We ran DFT (r2SCAN) on Au3Sb2 (gold antimonide) in #166 and found that its reflectance (450 nm) is 81 %, its reflectance (550 nm) is 84 %, its reflectance (633 nm) is 83 % and its reflectance (650 nm) is 82 %.
We ran DFT (r2SCAN) on PdPtAg7 in P-6 and found that its formation energy is 0.00 eV per atom.
When argentojarosite (AgFe3(SO4)2(OH)6) is calculated with r2SCAN+U, the volume is 9.9 Å³ per atom. In experiments on it, the volume is 9.84 Å³/atom (183 K, diffraction).
We ran r2SCAN+rVV10 on C16H22STi in #2 and found that its mean Bader basin volume (Ti) is 9.2 Å³, its mean Bader basin volume (C) is 10.8 Å³, its mean Bader basin volume (H) is 6.9 Å³ and its mean Bader basin volume (S) is 28.5 Å³.
We ran hybrid DFT (HSE06) on Ba5Mn2Cu2Al2As6Te2 in I-4m2 and found that its calculated least direct gap is 0.60 eV.
We ran MS1 on intermetallic ScAgCuAl in #216 and found that its volume is 16.2 Å³ per atom.
When Sr2Pd4InSb3 (strontium palladium indium antimonide) in #115 is calculated with DFT (r2SCAN), the plasma frequency is 4.62 eV, the rms Fermi velocity is 6.07 ×10⁵ m/s, the resistivity times mean free path is 14.5 ×10⁻¹⁶ Ω m², the lowest plasma frequency is 3.85 eV, the highest plasma frequency is 4.96 eV and the resistivity times mean free path along best axis is 12.5 ×10⁻¹⁶ Ω m².
We ran DFT (r2SCAN) on LaFeNi4 in P-6m2 (remark: metallic, and in good metals electrons carry most of the heat) and found that its bulk over shear modulus is 2.24, its longitudinal sound speed is 5.16 km/s, its transverse sound speed is 2.73 km/s, its mean sound speed is 3.05 km/s, its Debye temperature is 374 K and its minimum lattice thermal conductivity is 1.0 W/(m K).
We ran r2SCAN+rVV10 on the tetragonal barium tungstate (101)/rhombohedral antimony telluride (0001) interface and found that its work of separation is 0.278 J/m², its shortest distance across is 3.24 Å and its interface dipole is -0.434 eV.
We ran r2SCAN+rVV10 on Rb2LiNbS4 (rubidium lithium niobium sulfide) in #2 and found that its bulk over shear modulus is 2.02, its longitudinal sound speed is 3.42 km/s, its transverse sound speed is 1.86 km/s, its mean sound speed is 2.08 km/s, its Debye temperature is 204 K and its minimum lattice thermal conductivity is 0.43 W/(m K).
When Ni2B (nickel boride) in #140 (under biaxial strain of -1% in the (001) plane) is calculated with HSE03, the volume is 8.4 Å³ per atom. In experiments on unstrained Ni2B (I4/mcm), the volume is 8.82 Å³/atom (diffraction).
We ran r2SCAN+rVV10 on the cubic potassium (110)/cubic K2Pt (111) interface, lattice match 2 (remark: this method failed a lab check: work of separation) and found that its work of separation is 0.266 J/m².
We ran rSCAN on WP (tungsten phosphide) in #109 (remark: doubtful: it includes the strain energy of another functional's geometry) and found that its formation energy is -0.41 eV per atom.
When Fe2NbBr8 (iron niobium bromide) in #12 is calculated with r2SCAN+U+rVV10 shifted to the HSE06 gap, the calculated onset above band gap is 0.11 eV, the onset of direct absorption at 10 per μm is 2.27 eV, the direct absorption at 589 nm is 0.017 per μm and the efficiency of an ideal solar cell 0.5 μm thick by direct absorption is 21.0 %.
We ran hybrid DFT (HSE06) on Cs6TcP4 (cesium technetium phosphide) in #186 and found that its calculated band gap is 0.00 eV.
We ran r2SCAN, of the electrons alone, at long wavelengths on Sc2Ti2O7 in Fd-3m and found that its birefringence is 0.000 and its refractive index is 2.426.